Calculated properties

InAsO₃ [R3m] by r²SCAN => formation enthalpy -1.52 eV atom⁻¹
Li₂ZnCl₄ [P-42m] by PBEsol => formation enthalpy -1.57 eV atom⁻¹
CoNi₂InSb [P3m1] by r²SCAN => formation enthalpy 0.05 eV atom⁻¹
Mn₄Fe₂Pb₃Ge₃ [Pmma], m/n superlattice, m = 2, n = 2 by PBEsol => formation enthalpy 0.13 eV atom⁻¹
Sr₂FeTaO₆ [Fm-3m] by AM05 => formation enthalpy -2.68 eV atom⁻¹
SmPd₂Si₂ [I4/mmm] by r²SCAN => formation enthalpy -0.99 eV atom⁻¹
Bi₄InSe₇ [P-3m1] by r2SCAN+rVV10 => formation enthalpy -0.44 eV atom⁻¹
NaRh2(P2O7)2 [P-1] by r²SCAN => formation enthalpy -1.97 eV atom⁻¹
TiTaMn [I4mm] by PBEsol => formation enthalpy -0.19 eV atom⁻¹
DyTi₂InGa₃ [Fmm2] by PBEsol => formation enthalpy -0.49 eV atom⁻¹
Ti₃TaIn₂N₂ [P3m1] by r²SCAN => formation enthalpy -1.06 eV atom⁻¹
YZn₃As₃ [Ama2] by r²SCAN => formation enthalpy -0.68 eV atom⁻¹
C15 LuRh2 [Fd-3m] by rev-vdW-DF2 => formation enthalpy -0.73 eV atom⁻¹
SrCu2O2 [I41/amd] by r²SCAN => formation enthalpy -1.55 eV atom⁻¹
GaAl₃As₂PSb [Pm] by LAK => formation enthalpy -0.46 eV atom⁻¹
NiFeHfO₅ [P2₁/c] by r2SCAN+U => formation enthalpy -2.20 eV atom⁻¹
HfPd [P4/nmm] by PBEsol+SOC => formation enthalpy -0.63 eV atom⁻¹; vs observed: HfPd (Cmcm): formation enthalpy = -134.8 kJ/mol, or -0.6986 eV/atom (high-temperature mixing calorimetry at 1400 K)
ZnSnN₂ [R3m] by PET-MAD-S 1.6 (machine-learned potential) => formation enthalpy -0.02 eV atom⁻¹
SrCaAlNbO6 [F-43m] by MACE-MPA-0 (machine-learned potential) => formation enthalpy -3.08 eV atom⁻¹
Y4AuAsTe2 [P2/m] by r2SCAN+rVV10 => formation enthalpy -1.47 eV atom⁻¹
Bi₁₂SiO₂₀ [I23] by r2SCAN+rVV10 => formation enthalpy -1.53 eV atom⁻¹
La₅Ga₃ [P6₃/mcm] by PET-OMAD-S (machine-learned potential) => formation enthalpy -0.44 eV atom⁻¹
La2MnZrS6 [P21/c] by r²SCAN => formation enthalpy -2.05 eV atom⁻¹
GdC₂ [I4/mmm] by PBE => formation enthalpy -0.19 eV atom⁻¹; vs observed: formation enthalpy = -25 kcal/mol, or -0.361 eV/atom (298 K)